Formula & Space group & System & experiment & Method & Remark & Result \\
\hline
Sr2HfSnO6 & I4/m & (100) surface, 8.5 Å film & - & SevenNet-0 (machine-learned potential) & - & E_surf 1.10 J/m2 \\
AgBr4Li3 & Pm-3m & - & - & DFT (PBE) & doubtful & hole eff. mass (directional harmonic avg.) 0.455 m₀ \\
Co2O6U & P-31m & temperature: 300 & - & Boltzmann equation in r2SCAN & - & average κ_L (r2SCAN, 300 K) 24.9 W/m-K \\
F7FeKRu & Imma & - & - & DFT (r2SCAN) & - & ΔH_f -2.42 eV/atom \\
AlB2-type B2Ta & - & -1% biaxial strain in the (11-20) plane & unstrained B2Ta (P6/mmm): volume 8.98 Å³/atom (diffraction) & PET-MAD-S 1.6 (machine-learned potential) & - & atomic volume 9.0 A^3/atom \\
HfCl2F2 & P2/c & - & - & rev-vdW-DF2 & - & atomic volume 23.1 A^3/atom \\
Mo3Nb3Os2 & R32 & - & - & DFT (r2SCAN) & - & ΔH_f -0.18 eV/atom \\
D022 TiAl3 & I4/mmm & -0.75% biaxial strain in the (001) plane & - & SevenNet-l3i5 (machine-learned potential) & - & softest optical mode frequency at q = 0 (negative if unstable) 168.0 cm-1 \\
CN2Nb3 & I4/mmm & - & - & DFT (r2SCAN) & - & atomic volume 11.0 A^3/atom \\
Cr4O11 & P1 & - & - & DFT (r2SCAN) & - & ρ 2.68 g/cc; atomization energy per atom 4.74 eV/atom \\
Th2SbN2 & I4/mmm & -1% biaxial strain in the (001) plane & - & CHGNet 0.3.0 (machine-learned potential) & - & softest optical mode frequency at q = 0 (negative if unstable) 56.46 cm-1 \\
KC8 & Pmmm & - & KC8 (Fddd): formation enthalpy -32.5 kJ/mol (from graphite and excess metal) & DFT (r2SCAN) & - & ΔH_f -0.05 eV/atom \\
LuIr2 & Fd-3m & - & - & DFT (r2SCAN) & - & spectral bandwidth of optical hyperbolicity 0.00 eV; chroma 1; color coordinate L* 85; red–green coordinate a* 0.00; CIELAB b* 0.00; smallest principal value of ħω_p 2.85 eV \\
Bi2O2S & Amm2 & - & - & r2SCAN+rVV10 & - & atomic volume 18.9 A^3/atom \\
F6Re & C2/c & - & - & r2SCAN+rVV10 & the magnetic order is undecided & total magnetic moment per atom 0.14 Bohr magnetons per atom \\
GeSiC2 & P-4m2 & +2% biaxial strain in the (100) plane & - & DFT (PBEsol) & - & arithmetic mean of the Voigt and Reuss shear moduli 160.7 GPa; Young's modulus E in the Hill approximation 370.0 GPa; ΔE vs. the undeformed cell 13.23 meV atom⁻¹; mean in-plane normal stress in the tension-positive convention 9.510 GPa; Poisson's ratio (Voigt–Reuss–Hill average) 0.151 \\